Simulation summary

RbPd2O3 in R-3m, at 300 K
functional: r²SCAN
median MFP of heat-carrying phonons: 18 nm
κ-weighted median phonon speed: 2.4 km/s
median phonon scattering time for heat-carrying modes: 8.0 ps

Ti2Nb2CrN5 (titanium niobium chromium nitride) in R-3m, ordered R-3m structure with 14% unlike-atom pairs
functional: r²SCAN
volume: 9.9 Å3/atom

AgCd2AlSe4 (silver cadmium aluminum selenide) in I-42m, (100) face, thickness t = 12.0 Å
functional: HSE
γ_surf: 0.52 J m-2

Fr2RbMnO4 (francium rubidium manganese oxide) in Imm2
functional: r²SCAN+U
mean Mn spin magnetic moment including the spin polarization it induces: 2 Bohr magnetons

Ba2SF2 in P-3m1
functional: vdW-DF-C09
remark: without LO-TO splitting
ω_max(Γ): 266 cm^-1

RbMn2PuBr8 (rubidium manganese plutonium bromide) in P-3
functional: r²SCAN+U
average QTAIM atomic volume of Rb: 34.2 Å3
average QTAIM atomic volume of Mn: 15.2 Å3
average QTAIM atomic volume of Pu: 21.7 Å3
average QTAIM atomic volume of Br: 41.8 Å3

intermetallic RhAuIn2 in P4/mmm
functional: r²SCAN
In 5p electron count per atom (filled states): 2.1
occupied In 5p band centre relative to E_F: -4.35 eV

LuAgSi (lutetium silver silicide) in P-62m
functional: r²SCAN
color coordinate L*: 74
CIELAB a*: 0.00
b* (CIELAB color): -1
CIE 1976 a,b chroma: 1

V0.5Ge0.5O2 in P4_2/mnm, random solid solution
functional: r²SCAN+U
avg. NN spacing (V–O): 1.92 Å
avg. NN spacing (Ge–O): 1.89 Å

beta-Cu2HgI4 in I-42m, +3% uniaxial strain along [001]
functional: DFT-LDA
remark: without LO-TO splitting
ω_max(Γ): 164 cm^-1

cristobalite-type BPO4 in I-4, at a pressure of 12 GPa
functional: HSE
calculated lowest direct bandgap: 10.83 eV

SrPb2Br5Cl in Cm
functional: r²SCAN
calculated band gap: 3.82 eV

CsGdO2 in R-3m
functional: r²SCAN
electron eff. mass (ab plane): 0.42 m_e
m_e* along c: 0.84 m_e

intermetallic NbAu2 in P6/mmm
functional: rMS-RPBEl
calculated band gap: 0.00 eV

AgBO2 in Cc
functional: r²SCAN with spin–orbit coupling
thermoelectric power of the undoped crystal along its lowest-resistivity direction at 900 K: 422 μV/K
S (undoped, second-best conducting axis, 900 K): -410 μV/K
intrinsic Seebeck coefficient along the least conductive principal axis at 900 K: -1057 μV/K

ScInS2 in R-3m, electrons
functional: r²SCAN with spin–orbit coupling
remark: The undoped crystal's own electrons and holes change the coefficient by 10 μV/K or more up to 10¹⁸ per cm³ at 600 K and up to 10¹⁹ at 900 K, and the second set's often at heavier doping and lower temperature too. Those values, of which some even have their sign reversed, hang on the gap, and on giving electrons and holes the same relaxation time. r2SCAN usually makes a gap too narrow. HSE06 gives these bands a gap of 0.82 eV
highest power factor normalised by the relaxation time at 600 K: 41 ×10¹⁰ W/(m K² s)
highest power factor normalised by the relaxation time at 900 K: 71 ×10¹⁰ W/(m K² s)

Ca2InBr5 (calcium indium bromide) in Cmcm
functional: r²SCAN+rVV10
magnitude of the In quadrupole coupling constant: 73.8 MHz
highest pure quadrupole resonance frequency of indium: 12.0 MHz

Nb3Cu2 in I4/mmm
functional: GGA-PBEsol
magnetization M: 0.00 μB/atom

Rb2Tl2RhO6 in C2/m
functional: r²SCAN
N(E_F): 0.30 per eV per atom

CoMnSeO6 in C2/c, temp. 300 K
functional: r²SCAN+U
frequency below which phonons contribute 50% of κ_L in 100 nm grains: 131 cm^-1
frequency below which phonons contribute 90% of κ_L in 100 nm grains: 271 cm^-1

V2Cu3Sb4 in P63/mmc
functional: r²SCAN
ω_p: 2.39 eV
√⟨v_F²⟩: 3.85 ×10⁵ m/s
ρ·λ: 38.2 ×10⁻¹⁶ Ω m²
minimum plasma frequency: 2.36 eV
maximum Drude plasma frequency: 2.45 eV
product of bulk resistivity and mean free path (ρ_0λ) along the optimal axis: 32.1 ×10⁻¹⁶ Ω m²

Ti4Mo3 in C2/m, (100) surface, 9.5 Å film
functional: HSEsol
calculated band gap: 0.00 eV

MoZnInF6 (molybdenum zinc indium fluoride) in P312, neutral Zn_i, 27-atom host supercell
functional: RS-DDH
calculated widest band gap in the vicinity of the Fermi level: 3.943 eV
calculated energy separation between the highest filled and lowest empty states: 3.943 eV
total spin moment m_s of the cell: 9 Bohr magnetons
largest local magnetic moment (spin contribution): 1.991 Bohr magnetons

Hf2Zr2SnS10 (hafnium zirconium tin sulfide) in C2/m
functional: rVV10
reciprocal of the direction-averaged inverse hole effective mass: 0.679 m_e
Voigt–Reuss–Hill shear modulus: 22.05 GPa
E_Hill: 55.34 GPa
Poisson's ratio (Hill): 0.255

intermetallic Ta2Ni3PdAu2 in Ibam, ordered Ibam structure with 50% unlike-atom pairs
functional: vdW-DF2
calculated band gap: 0.00 eV

Al2CS in I-42d, conduction-band electrons
functional: r²SCAN with spin–orbit coupling
maximum S²σ/τ at room temperature for abs(S) ≥ 100 μV/K: 2.5 ×10¹⁰ W/(m K² s)
maximum S²σ/τ at 600 K for abs(S) ≥ 100 μV/K: 12 ×10¹⁰ W/(m K² s)
maximum S²σ/τ at 900 K for abs(S) ≥ 100 μV/K: 31 ×10¹⁰ W/(m K² s)

Sn2S3 (tin sulfide) in P2_1/m, 2D slab, number of layers: 2
functional: rVV10
valence band maximum below the vacuum level: 5.62 eV
expt.: Sn2S3 (Pnma): surface ionisation energy 4.66 eV (single crystal, 300 K, XPS)

EuZrAs2 (europium zirconium arsenide) in R-3m
functional: r²SCAN
unscreened Drude plasma energy: 1.95 eV
minimum Drude plasma frequency over polarization directions: 1.39 eV
energy of the lowest plasmon mode: 16.32 eV
solar-weighted absorptance of an optically thick sample: 58 %
visible transmittance T_vis at a film thickness of 10 nm: 35 %
width of the hyperbolic frequency range: 0.00 eV

Ag2MgGeS4 in I-4, Ag_Mg
functional: HSE
remark: further charges may be stable
acceptor ionization energy (-1/0): 0.62 eV
acceptor level (-1/0) below E_c: 1.81 eV

Mg2SiO4 in Cmc2_1, +2.4% equibiaxial strain in (001)
functional: DFT-LDA
calculated band gap: 4.39 eV
expt.: unstrained Mg2SiO4 (forsterite, Pnma): optical gap 7.5 eV (single crystal, onset of absorption, possibly excitonic, band gap may be higher, optical transmission)

intermetallic Re2Al in I4/mmm
functional: B3LYP
a: 3.019 Å
lattice parameter c: 9.572 Å
expt.: a = 2.98, c = 9.58 Å (powder)

Ag5AlCl8 in I-4m2
functional: r²SCAN+rVV10
electron band mass: 0.50 m_e